Calculated properties

## B2BaSe6 [Cmce, orthorhombic], p-type carriers
HSE06 + SOC results
Seebeck coefficient α for a doping density of 1e+18/cm³ at 300 K: 459 μV/K
Seebeck coefficient α for a doping density of 1e+19/cm³ at 300 K: 266 μV/K
Seebeck coefficient α for a doping density of 1e+20/cm³ at 300 K: 111 μV/K
Seebeck coefficient α for a doping density of 1e+21/cm³ at 300 K: 40 μV/K

## GeO6S2 [P21/c, monoclinic], conduction electrons
HSE06 + SOC results
Seebeck coefficient α for a doping density of 1e+18/cm³ at 300 K: -432 μV/K
Seebeck coefficient α for a doping density of 1e+19/cm³ at 300 K: -239 μV/K
Seebeck coefficient α for a doping density of 1e+20/cm³ at 300 K: -83 μV/K

## Ba2LaO6Te [I4/m, tetragonal]
r²SCAN results
saturation magnetization: 0.035 T
degree of spin polarisation at the Fermi energy: 18 %

## CsGdTe3Zn [Cmcm, orthorhombic]
r2SCAN+rVV10 results
mean combined spin moment of each Gd atom and the polarization it induces: 7 Bohr magnetons

## CuO4Sr [P-1, triclinic]
r²SCAN results
C11: 89.8 GPa
C12: 57.0 GPa
C13: 39.1 GPa
C22: 125 GPa
C23: 48.5 GPa
C33: 78.7 GPa

## U5O12Cl [Pmma]
r2SCAN+U results
calculated direct gap Eg^dir: 1.72 eV
calculated Eg^SOC: 1.49 eV

## CaF6Rh [P312, trigonal]
r2SCAN shifted to the HSE06 gap results
ordinary refractive index at 589 nm: 1.70
refractive index nc at 589 nm: 1.69

## Sr2NiRh3Sn4 [P-4m2], 119Sn Mössbauer spectrum
r²SCAN results
mean isomer shift δ with respect to CaSnO3 or SnO2: 1.74 mm/s

## BaGa2S6Si [P1, triclinic]
r²SCAN results
remark: signs depend on the cell's orientation
piezoelectric matrix element d11 (strain-charge form): 1.2 pC/N
piezoelectric matrix element d12 (strain-charge form): 0.8 pC/N
piezoelectric matrix element d13 (strain-charge form): 2.0 pC/N
piezoelectric matrix element d14 (strain-charge form): -1.0 pC/N
piezoelectric matrix element d15 (strain-charge form): -22.0 pC/N
piezoelectric matrix element d16 (strain-charge form): 6.9 pC/N

## CrO(OH) [R3m]
r2SCAN+U+rVV10 results
band-gap shift per unit pressure: 5.0 meV/GPa
calculated hydrostatic deformation potential of the gap (dE_g/dlnV): -0.64 eV
calculated dE_g^dir/d ln V: -0.64 eV
volume scaling exponent of the magnetic moment: 0.13
inverse volume compressibility: 129 GPa
expt.: CrO(OH) (Pmn21): bulk modulus 191 GPa (300 K, synchrotron X-ray diffraction to 6.2 GPa)

## CrAu3 [I4/mmm]
r²SCAN results
C11: 183 GPa
C12: 110 GPa
C13: 127 GPa
C33: 182 GPa
C44: 63.8 GPa
C66: 35.1 GPa

## δ-AlH3O3
r²SCAN results
remark: signs depend on the cell's orientation
d14 (SHG): -0.16 pm/V